Computed values

Crystal	Symmetry	System	lab value	Method	Remark	Result
B19 MoIr	-	-	volume = 14.64 Å³/atom (diffraction)	DFT (PBEsol)	-	average volume per atom 14.5 Å3/atom
anti-rutile dititanium nitride	-	-	-	r2SCAN meta-GGA	-	room-temperature resistivity 24.0 μΩ·cm
triclinic Ba2 Hg2 I2 O3	P-1	-	-	r2SCAN meta-GGA	-	density ρ 6.49 g/cm³; signed distance to the hull of all other phases (positive above) 30 meV per atom; atomisation energy per atom 3.42 eV per atom
hexagonal As2 Mn3 Sc3 Si1	P-62m	-	-	r2SCAN meta-GGA	-	average volume per atom 16.4 Å3/atom
orthorhombic Cs2 F4 Zn1	Pnma	-	-	r2SCAN meta-GGA	-	magnetization M 0.00 μB/atom
monoclinic O4 Sn1 Ti1	P2/c	-	-	r2SCAN meta-GGA	without LO-TO splitting	highest-frequency Γ mode without LO–TO splitting 772 cm^-1
elemental silver	-	[001]–[110] shear strain: +4.5%	unstrained Ag (Fm-3m): electron–phonon coupling constant = 0.11 (tunnelling)	DFT (PBEsol)	-	electron-phonon coupling parameter 0.123; mean free path of electrons at 300 K 52.45 nm
monoclinic F1 K1 Mo1 O3	P2<sub>1</sub>/m	-	-	DD-r²SCANH with spin-orbit coupling	-	computed electronic band gap 6.69 eV
trigonal Fe1 Mn1 Pb4 Se4 Te2	P3m1	(1,1) superlattice	-	DFT (PBE)	doubtful: it includes the strain energy of another functional's geometry	heat of formation -0.28 eV per atom
tetragonal Al2 O6 Te1	P4<sub>2</sub>/mnm	-	-	HSE06 hybrid DFT	-	computed min. direct gap 4.24 eV
cubic Al1 Pb3	Pm-3m	-	-	DFT (PBE)	doubtful	DOS within ~0.4 eV of E<sub>F</sub> 0.579 states/eV per atom; G<sub>Hill</sub> 8.03 GPa; VRH Young's modulus 22.59 GPa; Poisson's ratio ν<sub>H</sub> in the Hill approximation 0.408; longitudinal acoustic velocity (polycrystalline average) 2.359 km/s; S-wave velocity of the polycrystalline material 0.931 km/s
trigonal Co1 Ni1 Pd1	P3m1	-	-	EAM (force field)	-	G<sub>Hill</sub> 55.82 GPa; VRH Young's modulus 150.0 GPa; elastic stiffness c11 254.7 GPa; elastic stiffness c12 122.7 GPa; elastic stiffness c13 104.6 GPa; elastic stiffness c33 268.8 GPa